Simulation summary

Within DD-RSH-CAM, a Si substitutional on Sn (SiSn) in rutile tin dioxide (space group P4$_{2}$/mnm) is found to have a charge-state transition level (2+/+) referenced to the VBM of 1.03 eV, a charge-state transition level (2+/+) under the CBM of 3.11 eV, a charge-state transition level (+/0) referenced to the VBM of 1.84 eV and a charge-state transition level (+/0) under the CBM of 2.30 eV.
Within r²SCAN+rVV10, Cr$_{2}$S$_{2}$IBr (space group Pmm2) (300 K) is found to have a lattice contribution to the thermal conductivity parallel to a of 14 W/(m K), a lattice thermal conductivity along the b axis of 8.9 W/(m K) and a lattice thermal conductivity along [001] of 0.74 W/(m K).
Within r²SCAN with HSE06 band edges, Bi on GaAs(110) (remark: this method failed a lab check: a barrier's change between two contacts on one III–V crystal; this method failed a lab check: a barrier's change between two nitrides or other such compounds on Si or Ge) is found to have an electron Schottky barrier of 0.74 eV and a hole Schottky barrier of 0.49 eV. When Bi on GaAs is measured, the Schottky barrier for electrons is 0.9 eV (300 K, n-type, highest reported value) and the Schottky barrier for holes is 0.61 eV (single crystal, (100) face, p-type, I-V).
Within r2SCAN meta-GGA, the titanium 2p core state in anatase (titanium dioxide) (reference: titanium, in space group 194) is found to have a binding energy E$_{B}$ (E$_{VBM}$ = 0) of 455.35 eV, a core-level ΔE$_{b}$ of 1.55 eV, an initial-state contribution to the core-level shift of -0.19 eV and a final-state contribution to the core-level shift of 1.74 eV.
Within PET-OMat-S+D3(BJ) (machine-learned potential), CdGa$_{2}$GeAs$_{4}$ (space group I$\bar{4}$2m) (in the CdGa$_{2}$SnAs$_{4}$ lattice) is found to have a bulk modulus B of 46 GPa.
Within GW (G₀W₀@r²SCAN), Gd2S3-type yttrium oxide is found to have a calculated minimum direct energy gap of 4.82 eV, a QP renormalization factor Z$_{VBM}$ of 0.77, a renormalisation factor Z at the conduction-band minimum of 0.83, a calculated band gap including spin-orbit coupling of 4.82 eV and a calculated min. direct gap (incl. SOC) of 4.82 eV. In experiments on Y2O3 (Ia-3), the optical gap is 5.61 eV (polycrystal, Tauc analysis of the UV absorption edge). In experiments on Y2O3 (cubic, Ia-3), the band gap is 5.6 eV.
Sn (100)/SrHfO$_{3}$ (001) was studied in r²SCAN+rVV10 (remark: this method failed a lab check: a work of adhesion's change between two substrates), where its work of separation equals 0.86 J m-2, its work of adhesion W$_{ad}$ (at most 2γ_metal) equals 0.86 J m-2 and its Young's contact angle equals 63 °.
Within r²SCAN+U, the (001) surface plane of FeNbO$_{4}$ (iron(III) niobate) (space group C2/m) (outermost layer O, subsurface O and FeO) is found to have an out-of-plane displacement of outer oxygen atoms (positive away from the slab centre) of 0.02 angstrom.